DFT results

Na3SmTb2S6 [C2/m] | HSE (remark: 4f levels left out) | calculated E$_{g}$: 3.15 eV
CaAg2PuS4 [I-4m2] | HSE | calculated E$_{g}$: 0.00 eV
tetragonal ZnPdCs$_{2}$Br$_{6}$ [I4/mmm, No. 139] | DD-r2SCANH | calculated E$_{g}$: 3.14 eV
B2O3 [P212121] | HSE06+D3 | calculated E$_{g}$: 8.09 eV; vs experimental value: B2O3 (amorphous): optical gap = 7.2 eV (UV absorption edge)
orthorhombic Ni$_{2}$CuAgF$_{8}$ [Cmmm, No. 65] | r²SCAN | calculated E$_{g}$: 0.00 eV
Ni2PdPt [P4/mmm] | HSE | calculated E$_{g}$: 0.00 eV
triclinic C$_{13}$H$_{20}$Br$_{2}$N$_{4}$Ni [P-1, No. 2] | HSE | calculated E$_{g}$: 3.53 eV
orthorhombic Ga$_{2}$SeTe$_{2}$ [Imm2, No. 44], pressure: 2 GPa | WC | calculated E$_{g}$: 0.97 eV; vs experimental value: Ga2SeTe2 (defect zincblende with ordered vacancy planes, F-43m) at ambient pressure: band gap = 1.22 eV (optical transmission and reflectance)